DFT results

Formula  Symmetry  Case  Theory  Remark  net spin moment [μB/atom]  measured
Tl2Cu2HfSe4  C2/m  -  r2SCAN+rVV10  -  0.0  -
rhombohedral Ca$_2$NI  R-3m, no. 166  -  r2SCAN+rVV10  -  0.0  -
rhombohedral Sn$_2$P$_2$S$_6$  R-3, no. 148  -  r2SCAN+rVV10  -  0.0  -
cubic CoNiGa$_2$  Fm-3m, no. 225  -  r2SCAN meta-GGA  -  0.3  -
orthorhombic Sc$_6$Sn$_5$  Ibam, no. 72  -  r2SCAN meta-GGA  -  0.0  -
rhombohedral UO$_2$F$_2$  R-3m, no. 166  -  r2SCAN meta-GGA  -  0.0  -
triclinic NiMn$_2$Cl$_6$  P-1, no. 2  -  DFT (PBE)  -  0.9  -
NeIn  P-3m1  -  rev-vdW-DF2  -  0.0  -
triclinic GdBO$_3$  P-1, no. 2  -  r2SCAN meta-GGA  -  0.0  GdBO3 (C2/c): saturation moment per atom = 1.32 μB (powder, 2 K, magnetisation saturated in 9 T)
AgCo2Ge  Fm-3m  on the lattice of LiCo2Ge  DFT-LDA  -  0.0  -
orthorhombic LiMn$_2$O$_3$  Immm, no. 71  -  r2SCAN meta-GGA  -  0.0  -
tetragonal Be$_5$CN$_2$  I-4m2, no. 119  -  r2SCAN meta-GGA  -  0.0  -
tetragonal Cs$_2$PdBr$_5$  P4/mmm, no. 123  -  r2SCAN+rVV10  -  0.0  -
RhCu  Pmma  +2.4% uniaxial strain along [010]  revTPSS  -  0.4  -
CrB-type YSi  Cmcm, no. 63  -  r2SCAN meta-GGA  -  0.0  -
monoclinic Cu$_2$Mg$_7$O$_{10}$  C2/m, no. 12  -  r2SCAN+rVV10  the magnetic order is undecided  0.2  -
orthorhombic Li$_3$MnO$_2$F$_2$  Cmmm, no. 65  -  r2SCAN+U  -  0.0  -
SrZn2P2  I4/mmm  -  r2SCAN meta-GGA  -  0.0  -
cubic LiRhZn$_2$  Fm-3m, no. 225  -  r2SCAN meta-GGA  -  0.0  -
rhombohedral Sr$_3$YRhO$_6$  R-3c, no. 167  -  r2SCAN meta-GGA  -  0.0  -
trigonal AgInP$_2$Se$_6$  P-31c, no. 163  -  DFT (PBE)  -  0.0  -
monoclinic Hg$_2$Sb$_4$O$_5$Br$_4$  C2/c, no. 15  -  r2SCAN meta-GGA  -  0.0  -
tetragonal CsAgPb$_3$  I4mm, no. 107  -  r2SCAN meta-GGA  -  0.0  -
orthorhombic PuOF$_2$  Cmc2$_1$, no. 36  -  r2SCAN+rVV10  -  0.0  -
monoclinic CsInSnS$_4$  P2$_1$/m, no. 11  -  DFT (PBE)  -  0.0  -
trigonal YZnAl  P-3m1, no. 164  -  DFT-LDA  -  0.0  -
monoclinic Ba3LuSb2O9  C2/m  -  r2SCAN meta-GGA  -  0.0  -
antifluorite Rb2S  Fm-3m  -  r2SCAN+rVV10  -  0.0  -
LaYCF  R-3m  -  r2SCAN meta-GGA  -  0.0  -
tetragonal CoF$_3$  I4$_1$/amd, no. 141  -  r2SCAN+U  -  0.0  -
epsilon-Cd(IO$_3$)$_2$  -  -  r2SCAN meta-GGA  -  0.0  -
BaRhZn2  R-3m  -  r2SCAN meta-GGA  -  0.0  -